Calculations on BCl3 [P63/m] with PBEsol+D3 (remark: without LO-TO splitting) yield a top optical phonon of 933 cm-1.

Calculations on ScCd2TaO6 [P4/mmm] with MACE-MPA-0 (machine-learned potential) (remark: without LO-TO splitting) yield a top optical phonon of 761 cm-1.

With r²SCAN, we obtain for As2ZrO5 [Cmc21] (remark: without LO-TO splitting) a top optical phonon of 806 cm-1.

With Stillinger-Weber (force field), we obtain for ordered Cd0.5Hg0.5S [P-4m2] (remark: without LO-TO splitting) a top optical phonon of 376 cm-1.

Calculations on AgBC4N4 [P-43m] (uniaxial [111] strain of +2.25%, laterally clamped) with GGA-PBEsol (remark: without LO-TO splitting) yield a top optical phonon of 2261 cm-1.

With MACE-MPA-0 (machine-learned potential), we obtain for SrLuSb [I4/mmm] (remark: without LO-TO splitting) a top optical phonon of 111 cm-1.

Calculations on B8 AlAs (+2.4% biaxial strain parallel to (0001), zero out-of-plane strain) with LDA (remark: without LO-TO splitting) yield a top optical phonon of 390 cm-1. As measured, unstrained AlAs (zinc blende, F-43m) has a highest zone-centre phonon of 363 cm⁻¹ (Raman).

Calculations on HfPtS4 [P-3m1] ((0001) biaxial strain, ε = -2%) with LDA (remark: without LO-TO splitting) yield a top optical phonon of 350 cm-1.

Calculations on Hg4Zn3Se2Te5 [R3m] (+2.4% biaxial strain parallel to (11-20), zero out-of-plane strain) with GGA-PBEsol (remark: without LO-TO splitting) yield a top optical phonon of 197 cm-1.

With GGA-PBEsol, we obtain for rhombohedral LaAlO3 [R-3c] (-1.2% uniaxial strain along [1-100]) (remark: without LO-TO splitting) a top optical phonon of 756 cm-1.

With GGA-PBEsol, we obtain for TlSbF4 [C2] (+2% biaxial strain in the (001) plane) (remark: without LO-TO splitting) a top optical phonon of 483 cm-1.

Calculations on Ga4N2AsSb [Pmm2] with HSE06 (remark: without LO-TO splitting) yield a top optical phonon of 652 cm-1.

With r²SCAN, we obtain for NiAs-type BeTe (remark: has imaginary modes; without LO-TO splitting) a top optical phonon of 375 cm-1. In the lab, BeTe (F-43m) shows a highest zone-centre phonon of 461 cm⁻¹ (film, Raman scattering).

With r2SCAN+rVV10, we obtain for C8H10N4O2 [P21/c] (remark: without LO-TO splitting) a top optical phonon of 3580 cm-1.

Calculations on Ti4Cr [I4/m] ((001) biaxial strain, ε = -3%) with CHGNet 0.3.0 (machine-learned potential) (remark: without LO-TO splitting) yield a top optical phonon of 189 cm-1.

Calculations on Ge2C3 [R3m] with PET-MAD-S 1.6 (machine-learned potential) (remark: without LO-TO splitting) yield a top optical phonon of 1016 cm-1.